compound & space group & case & functional & remark & top optical phonon [cm-1] & expt. \\
\hline
EuI2 & Pbca & - & r2SCAN+rVV10 & without LO-TO splitting & 127 & - \\
SiC & P3m1, #156 & +1.5% biaxial strain parallel to (112̄0) & GFN1-xTB (tight binding) & without LO-TO splitting & 734 & unstrained SiC (3-layer polytype, F-43m): highest zone-centre phonon = 795 cm⁻¹ (Raman) \\
La₃BeSbS₇ & P6₃, #173 & - & r2SCAN & without LO-TO splitting & 473 & - \\
CaScCu2Pb2 & P-3m1 & +1.5% biaxial strain in the (0001) plane & r2SCAN & without LO-TO splitting & 212 & - \\
Ba₃Fe₂WO₉ & P6₃mc, #186 & - & r2SCAN+U & without LO-TO splitting & 805 & - \\
ordered In₀.₂Al₀.₈As₀.₂Sb₀.₈ & R3m, #160 & [112̄0] axis strained uniaxially by +0.75% & PBEsol & without LO-TO splitting & 347 & - \\
I-Cu₂WSe₄ & - & - & r2SCAN+rVV10 & without LO-TO splitting & 306 & - \\
BaRh₂GeAs & I4mm, #107 & - & HSE06 & without LO-TO splitting & 269 & - \\
BaZrN2 & P4/nmm & at 16 GPa & PBEsol & without LO-TO splitting & 772 & - \\
B19 WIr & - & -0.75% biaxial strain parallel to (010) & HSE06 & without LO-TO splitting & 197 & - \\
CdHgSe2 & R3m & - & r2SCAN & without LO-TO splitting & 186 & - \\
CaReO₄Cl·2H₂O & Cmcm, #63 & - & r2SCAN & has imaginary modes; without LO-TO splitting & 3472 & - \\
AlGeO₃ & P3̄1m, #162 & - & r2SCANh & without LO-TO splitting & 839 & - \\
CuGa3P2Te2 & P-4m2 & - & HSE06 & without LO-TO splitting & 353 & - \\
rock-salt ZrN & Fm-3m & - & r2SCAN & without LO-TO splitting & 489 & - \\
PbZrO₃ & Amm2, #38 & - & r2SCANh & without LO-TO splitting & 563 & - \\
VSi₂ & Cmcm, #63 & - & PET-OMAD-S (machine-learned potential) & doubtful: it relaxed to a cell whose proportions differ from the given one's by over 8%; without LO-TO splitting & 452 & - \\
Mn₃Pt & P4̄m2, #115 & - & r2SCAN & without LO-TO splitting & 253 & - \\
Ba₄Nd₂Cu₂O₉ & P4̄n2, #118 & - & r2SCAN & has imaginary modes; without LO-TO splitting & 574 & - \\
Hf₄AuC₂S & P6̄m2, #187 & - & MACE-MPA-0 (machine-learned potential) & without LO-TO splitting & 439 & - \\
CV₂ & P3̄m1, #164 & +3% [0001] uniaxial strain, lateral dimensions fixed & PET-OMat-S (machine-learned potential) & without LO-TO splitting & 650 & - \\
SrCaSb & I4/mmm & - & r2SCAN+rVV10 & without LO-TO splitting & 218 & - \\
MgTe & Pmmn, #59 & - & r2SCAN+rVV10 & without LO-TO splitting & 294 & - \\
ordered BaSe₀.₂₅S₀.₇₅ & Cmmm, #65 & - & r2SCAN+rVV10 & without LO-TO splitting & 218 & - \\
Sb₂O₂Se & I4/mmm, #139 & - & r2SCAN & has imaginary modes; without LO-TO splitting & 420 & - \\
ferroelectric KH₂PO₄ & - & - & r2SCAN & without LO-TO splitting & 2609 & - \\
Ag2Rh5 & I4/mmm & - & PBEsol & without LO-TO splitting & 239 & - \\
Ti₄Zn & I4/mmm, #139 & (100) biaxial strain, ε∥ = +2.4%, ε⊥ = 0 & r2SCAN & without LO-TO splitting & 223 & - \\
LiBaMgGaS4 & I-4 & - & r2SCAN & without LO-TO splitting & 352 & - \\
MgSe2 & R-3m & +2.4% biaxial strain in the (0001) plane & PBEsol & without LO-TO splitting & 273 & - \\
rhombohedral BaBiO₃ & - & - & r2SCAN & has imaginary modes; without LO-TO splitting & 517 & BaBiO3 (breathing-distorted perovskite, C2/m): highest zone-centre phonon = 565 cm⁻¹ (Raman scattering) \\
Mg3Mn3Se4Te2 & P3m1 & on the lattice of Mg3Zn3Se4Te2 & PET-OMat-S (machine-learned potential) & without LO-TO splitting & 297 & - \\